First-principles data

1. hexagonal Al₃Ta₂Zr₃B (P6₃/mcm): a learned potential, quasi-harmonic to first order, at constant pressure, on a structure that the potential relaxed and DFT didn't constant-pressure heat capacity at 300 K from a machine-learning potential 200.7 J/(mol K)
2. YCd (Pm-3m): DFT (PBEsol) coefficient of linear expansion at 300 K averaged over the three principal axes 11.95 ppm/°C, average Grüneisen parameter at 300 K 1.389, constant-pressure heat capacity at 300 K 51.02 J/(mol K), S at 298.15 K 91.98 J/(mol K)
3. MgBe2N2 (P-3m1): r2SCAN, harmonic r2SCAN first phonon gap ω_top/ω_bottom (no gap = 1) 1, E_ZPE (r2SCAN) 104.6 meV atom⁻¹, S_vib(298 K, r2SCAN) 42.5 J/(mol K), lattice specific heat at 298 K in the harmonic approximation (r2SCAN) 71.0 J/(mol K)
4. LiBF4 (C2221): a learned potential, harmonic, at constant volume, on a structure that the potential relaxed and DFT didn't harmonic heat capacity at 298 K by a learned potential 100.2 J/(mol K)
5. AlB2-type MgB₂: PET-OMAD-S (machine-learned potential) frequency of the lowest Γ-point optical mode (negative values denote imaginary frequencies) 326.8 1/cm, coefficient of linear expansion at 300 K averaged over the three principal axes 5.572 ppm/°C, basal-plane linear expansion coefficient α_⊥ at 300 K 5.252 ppm/°C, linear thermal expansivity along c at 300 K 6.212 ppm/°C, average Grüneisen parameter at 300 K 0.887, constant-pressure heat capacity at 300 K 48.15 J/(mol K) [measured: linear thermal expansion coefficient = 8.3 10⁻⁶/K (298 K, approximate value), linear thermal expansion coefficient = 5.4 10⁻⁶/K (in the basal plane, 250 K, neutron powder diffraction), linear thermal expansion coefficient = 11.4 10⁻⁶/K (along c, 250 K, neutron powder diffraction), heat capacity = 11.43 cal/(mol K) (293 K)]
6. orthorhombic ZnHoCsTe₃ (Cmcm): PBEsol, harmonic PBEsol vibrational entropy S_vib at 298 K 292.2 J/(mol K), lowest cell-doubling zone-boundary phonon frequency from PBEsol (imaginary frequencies given as negative) 10 1/cm, ω_max(Γ) (PBEsol, no NAC) 186 1/cm, PBEsol mean phonon frequency ⟨ω⟩ 93 1/cm, E_ZPE from PBEsol phonons 17.3 meV atom⁻¹, ratio of upper to lower edge frequency of the lowest phonon band gap (PBEsol, 1 if no gap) 1
7. LiCa3AsO6 (R-3c), element: Ca: r2SCAN, harmonic r2SCAN first phonon gap ω_top/ω_bottom (no gap = 1) 1, E_ZPE (r2SCAN) 66.0 meV atom⁻¹, S_vib(298 K, r2SCAN) 196 J/(mol K), average vibrational frequency of Ca (r2SCAN) 231 1/cm, mean force constant of Ca (r2SCAN) 143 N/m, r2SCAN rms vibrational amplitude of Ca per Cartesian direction at 0 K 0.0455 Å
8. tetragonal NiYCaH₅ (I4mm), element: H: a learned potential, harmonic, on a structure that the potential relaxed and DFT didn't MLIP ratio of the top to the bottom of the first phonon gap (1 if gapless) 2.12, zero-point energy from a machine-learned potential 124.6 meV atom⁻¹, vibrational entropy at 298 K from a machine-learning potential 108.0 J/(mol K), centroid of the H partial VDOS from a machine-learned force field (MLFF) 970 1/cm, one-dimensional root-mean-square displacement of hydrogen at 298 K (MLIP) 0.148 Å
9. Ca3Al2Si2 (Immm): DFT (PBEsol) frequency of the lowest Γ-point optical mode (negative values denote imaginary frequencies) 99.40 1/cm, coefficient of linear expansion at 300 K averaged over the three principal axes 12.61 ppm/°C, average Grüneisen parameter at 300 K 1.196, constant-pressure heat capacity at 300 K 163.17 J/(mol K), S at 298.15 K 206.85 J/(mol K)
10. cubic perovskite CsGeI₃, temperature: 300: self-consistent phonons (a learned potential corrected by PBEsol, on DFT's structure as the potential relaxed it when warm) vibrational entropy at 300 K by SCPH in a potential corrected to PBEsol 293.5 J/(mol K), onset temperature of dynamic stability by SCPH using a PBEsol-corrected machine-learning potential 180 K
11. CaMg4Ag2Ge2 (P4/mmm), element: Ca: a learned potential, harmonic, on a structure that the potential relaxed and DFT didn't MLIP ratio of the top to the bottom of the first phonon gap (1 if gapless) 1, zero-point energy from a machine-learned potential 29.6 meV atom⁻¹, vibrational entropy at 298 K from a machine-learning potential 315.0 J/(mol K), centroid of the Ca partial VDOS from a machine-learned force field (MLFF) 129 1/cm, one-dimensional root-mean-square displacement of calcium at 298 K (MLIP) 0.115 Å
12. HgTl3Bi (I4mm): r2SCAN+rVV10, quasi-harmonic to first order, at constant pressure, with the electrons' part, if any C_p(300 K) from r2SCAN 134.0 J/(mol K)
13. YAgSe2 (P-3m1), element: Ag: PBEsol, harmonic ratio of upper to lower edge frequency of the lowest phonon band gap (PBEsol, 1 if no gap) 1, E_ZPE from PBEsol phonons 21.9 meV atom⁻¹, PBEsol vibrational entropy S_vib at 298 K 169.2 J/(mol K), Ag-projected mean phonon frequency from PBEsol 63 1/cm, PBEsol ⟨F⟩ of Ag 29 N/m, DFT-PBEsol per-axis ⟨u²⟩^(1/2) of Ag at T = 0 K 0.0528 Å
14. rhombohedral FeLa₂NaO₆ (R-3): PBEsol, harmonic, at constant volume isochoric heat capacity at T = 298 K from harmonic lattice dynamics (DFT-PBEsol) 200 J/(mol K)
15. anti-Ruddlesden-Popper Ca₄Sb₂O (I4/mmm): r2SCAN+rVV10, harmonic, at constant volume lattice specific heat at 298 K in the harmonic approximation (r2SCAN) 162.4 J/(mol K)
16. tetragonal CoLaGe₃ (I4mm), element: La: PBEsol, harmonic ratio of upper to lower edge frequency of the lowest phonon band gap (PBEsol, 1 if no gap) 1, E_ZPE from PBEsol phonons 30.4 meV atom⁻¹, PBEsol vibrational entropy S_vib at 298 K 169.0 J/(mol K), La-projected mean phonon frequency from PBEsol 112 1/cm, PBEsol ⟨F⟩ of La 113 N/m, DFT-PBEsol per-axis ⟨u²⟩^(1/2) of La at T = 0 K 0.0348 Å
17. tetragonal SnPb₂SSe₂ (I4mm): DFT (PBEsol) frequency of the lowest Γ-point optical mode (negative values denote imaginary frequencies) 27.61 1/cm, coefficient of linear expansion at 300 K averaged over the three principal axes 20.04 ppm/°C, basal-plane linear expansion coefficient α_⊥ at 300 K 19.85 ppm/°C, linear thermal expansivity along c at 300 K 20.41 ppm/°C, average Grüneisen parameter at 300 K 2.224, constant-pressure heat capacity at 300 K 152.34 J/(mol K)
18. chalcopyrite CdGeAs₂: PBEsol, harmonic band-edge ratio f_high/f_low of the first phonon stop band (PBEsol, 1 in the absence of a gap) 1.14, E_ZPE from PBEsol phonons 28.7 meV atom⁻¹, PBEsol vibrational entropy S_vib at 298 K 150.0 J/(mol K), isochoric heat capacity at T = 298 K from harmonic lattice dynamics (DFT-PBEsol) 94.4 J/(mol K) [measured: standard entropy = 164.1 J/(mol K), heat capacity = 96 J/(mol K)]
19. marcasite FeS₂ (Pnnm): PET-OMAD-S (machine-learned potential) coefficient of linear expansion at 300 K averaged over the three principal axes 7.508 ppm/°C, average Grüneisen parameter at 300 K 1.404, constant-pressure heat capacity at 300 K 61.80 J/(mol K), S at 298.15 K 52.65 J/(mol K) [measured: heat capacity = 62 J/(mol K) (marcasite), standard entropy = 53.87 J/(mol K) (marcasite, 298 K); FeS2 (Pa-3): linear thermal expansion coefficient = 8.3 10⁻⁶/K (283 to 338 K, precision X-ray powder diffraction), Grüneisen parameter = 1.47 (derived from expansion, compressibility and heat capacity)]
20. rhombohedral CdCa (R-3m): PET-OMAD-S (machine-learned potential) coefficient of linear expansion at 300 K averaged over the three principal axes 20.06 ppm/°C, average Grüneisen parameter at 300 K 1.444, constant-pressure heat capacity at 300 K 49.80 J/(mol K), S at 298.15 K 88.92 J/(mol K)
21. hexagonal Zn₃Cu₂Y (P6/mmm), element: Y: a learned potential, harmonic, on a structure that the potential relaxed and DFT didn't MLIP ratio of the top to the bottom of the first phonon gap (1 if gapless) 1, zero-point energy from a machine-learned potential 26.7 meV atom⁻¹, vibrational entropy at 298 K from a machine-learning potential 218.4 J/(mol K), centroid of the Y partial VDOS from a machine-learned force field (MLFF) 126 1/cm, one-dimensional root-mean-square displacement of yttrium at 298 K (MLIP) 0.086 Å
22. hexagonal AgCs₂TeCl (P-6m2), element: Ag: PBEsol, harmonic ratio of upper to lower edge frequency of the lowest phonon band gap (PBEsol, 1 if no gap) 1, E_ZPE from PBEsol phonons 14.2 meV atom⁻¹, PBEsol vibrational entropy S_vib at 298 K 264.5 J/(mol K), isochoric heat capacity at T = 298 K from harmonic lattice dynamics (DFT-PBEsol) 123.0 J/(mol K), Ag-projected mean phonon frequency from PBEsol 84 1/cm, DFT-PBEsol per-axis ⟨u²⟩^(1/2) of Ag at T = 298 K 0.143 Å
23. B2 AgMg: DFT (PBEsol) coefficient of linear expansion at 300 K averaged over the three principal axes 20.39 ppm/°C, average Grüneisen parameter at 300 K 2.001, constant-pressure heat capacity at 300 K 49.38 J/(mol K), S at 298.15 K 75.60 J/(mol K) [measured: linear thermal expansion coefficient = 21 10⁻⁶/K (293 K), heat capacity = 50.2 J/(mol K) (298 K)]
24. cubic Cu₄BaSb₁₂ (Im-3): a learned potential, quasi-harmonic to first order, at constant pressure, on a structure that the potential relaxed and DFT didn't constant-pressure heat capacity at 300 K from a machine-learning potential 423 J/(mol K)